| crystal | space group | system | functional | remark | result | measured |
|---|---|---|---|---|---|---|
| cubic Cu<sub>3</sub>B<sub>7</sub>O<sub>13</sub>Br boracite | - | - | DFT-HSE06 | - | magnitude of the largest Cu magnetic moment within atomic spheres 0.80 μB | - |
| PdSe | P4<sub>2</sub>/m | conduction electrons | r²SCAN+SOC | The undoped crystal's own electrons and holes change the coefficient by 10 μV/K or more up to 10²⁰ per cm³ at 300 K, up to 10²⁰ at 600 K and up to 10²⁰ at 900 K, and the second set's often at heavier doping and lower temperature too. Those values, of which some even have their sign reversed, hang on the overlap, and on giving electrons and holes the same relaxation time. r2SCAN can close a real gap. HSE06 gives these bands a gap of 0.29 eV | Seebeck coefficient α for a doping density of 1e+18/cm³ at 900 K -38 μV K⁻¹; Seebeck coefficient α for a doping density of 1e+19/cm³ at 900 K -40 μV K⁻¹; Seebeck coefficient α for a doping density of 1e+20/cm³ at 900 K -59 μV K⁻¹; Seebeck coefficient α for a doping density of 1e+21/cm³ at 900 K -87 μV K⁻¹ | - |
| CaZn<sub>2</sub>Sb<sub>2</sub> | P-3m1 | - | r²SCAN+rVV10 | - | percentage lattice strain Δa/a at 1% volume dilatation 0.29; relative change in cell parameter c (%) for a relative volume change of 1% 0.42 | - |
| Cu<sub>2</sub>NiSnO<sub>4</sub> | P2/m | AFM ↑↑↓↓ | DFT-PBEsol | - | mean nearest-neighbor separation 1.881 Å | - |
| Cs<sub>3</sub>IO<sub>5</sub> | Cmcm | - | DFT-r2SCAN | - | electron polaron coupling constant α 4.32; electron-polaron binding energy E<sub>b</sub> 121 meV; effective mass of the electron polaron 1.8 m_e; dimensionless Fröhlich hole–phonon coupling constant 23.4; average longitudinal optical (LO) phonon energy 26 meV | - |
| Be<sub>2</sub>CdZnO<sub>4</sub> | P3m1 | - | GAM | - | Debye temperature from elastic constants 418.2 K | - |
| Ca<sub>2</sub>LaAg | Cmcm | - | DFT-r2SCAN | - | d<sub>NN</sub>(La–Ag) 3.13 Å; d<sub>NN</sub>(Ca–Ag) 3.14 Å | - |
| WO3 | Pm-3m | electrons | r²SCAN+SOC | The undoped crystal's own electrons and holes change the coefficient by 10 μV/K or more up to 10¹⁹ per cm³ at 900 K, and the second set's often at heavier doping and lower temperature too. Those values hang on the gap, and on giving electrons and holes the same relaxation time. r2SCAN usually makes a gap too narrow. HSE06 gives these bands a gap of 1.51 eV | maximum PF/τ at room temperature with a Seebeck coefficient of at least 100 μV/K in magnitude 18 ×10¹⁰ W/(m K² s) | - |
| AgInTeS | I2<sub>1</sub>2<sub>1</sub>2<sub>1</sub> | (101) face, terminated by Te over In and, on the other side, terminated by Ag over S | r²SCAN+rVV10 | - | averaged surface energy E<sub>surf</sub> 0.45 J/m^2; mean tensile surface stress τ (in-plane average) 0.0 N/m | - |
| Mg<sub>2</sub>CdZnO<sub>4</sub> | I-42m | - | DFT-HSE06 | - | calculated bandgap energy 3.0 eV | - |
| Y4AlSbS9 | Aea2, no. 41 | - | DFT-r2SCAN | - | m<sub>e</sub>* 2.60 m_e | - |
| RuCu<sub>8</sub> | I4/mmm | - | DFT-r2SCAN | - | cell volume per atom 12 A^3/atom | - |
| Sc<sub>3</sub>ZrP<sub>4</sub> | Cmmm | - | DFT-r2SCAN | - | K<sub>0</sub> 113 GPa | - |
| Mn<sub>3</sub>FeB<sub>4</sub> | Pm | (001) face, terminated by Mn over B, B, Mn and Fe | DFT-r2SCAN | - | vacuum work function 3.4 eV | - |
| CrCoRh<sub>4</sub>Ga<sub>2</sub> | P4/mmm | - | DFT-r2SCAN | - | unscreened intraband plasma energy 2.62 eV; lowest plasmon energy 16.89 eV; solar energy absorption of an opaque layer 43 %; VLT (10 nm film) 19 %; spectral width of the hyperbolic regime 0.00 eV; mean imaginary dielectric constant ε₂ due to interband transitions at wavelengths of 800 to 2500 nm 37 | - |
| Li5Zn2Al2 | P-3m1 | - | DFT-r2SCAN | - | ρ × λ (worst axis) 16.5 ×10⁻¹⁶ Ω m² | - |
| CsLi<sub>2</sub>P | Pmmn | - | r²SCAN+rVV10 | - | hull distance 0.0 meV per atom; atomisation energy per atom 2.56 eV/atom; crystal density 2.99 g/cm^3 | - |
| ZrTiI<sub>4</sub> | Cm | - | MACE-MPA-0+D3(BJ) (machine-learned potential) | - | cell volume per atom 31 A^3/atom | - |
| Co<sub>5</sub>O<sub>8</sub> | C2 | - | r²SCAN+U | - | B/G 2.28; longitudinal elastic wave velocity (v<sub>l</sub>) 6.97 km s⁻¹; shear wave velocity 3.67 km s⁻¹; average sound speed v<sub>avg</sub> 4.10 km s⁻¹; Debye temperature 569 K; glass limit of κ<sub>lat</sub> 1.7 W/(m K) | - |
| Sb<sub>2</sub>Se<sub>3</sub> | P2<sub>1</sub>/m | conduction electrons | HSE06+SOC | - | peak thermoelectric power factor per relaxation time at room temperature 6.3 ×10¹⁰ W/(m K² s); peak thermoelectric power factor per relaxation time at 600 K 20 ×10¹⁰ W/(m K² s); peak thermoelectric power factor per relaxation time at 900 K 36 ×10¹⁰ W/(m K² s) | - |
| PbO<sub>2</sub> | Pnma | - | DFT-PBEsol | - | cell volume per atom 13 A^3/atom | PbO2 (P42/mnm): volume = 13.87 Å³/atom (diffraction) |
| SnSSe | P63mc | sheet, 1 layer | PBE0@PBE | doubtful | surface ionization potential (IP) 7.2 eV | - |
| Rb<sub>2</sub>CuFeSe<sub>4</sub> | Fddd | - | r²SCAN+rVV10 | - | ⟨q<sub>Bader</sub>⟩(Rb) 0.80 e; ⟨q<sub>Bader</sub>⟩(Cu) 0.45 e; ⟨q<sub>Bader</sub>⟩(Fe) 0.89 e; ⟨q<sub>Bader</sub>⟩(Se) -0.74 e | - |
| C<sub>10</sub>H<sub>24</sub>Ga<sub>2</sub>I<sub>6</sub>P<sub>2</sub> | P-1 | - | r²SCAN+rVV10 | - | hull distance 7 meV per atom; atomisation energy per atom 3.81 eV/atom; crystal density 2.87 g/cm^3; spin-orbit-corrected formation energy per atom -0.279 eV/atom | - |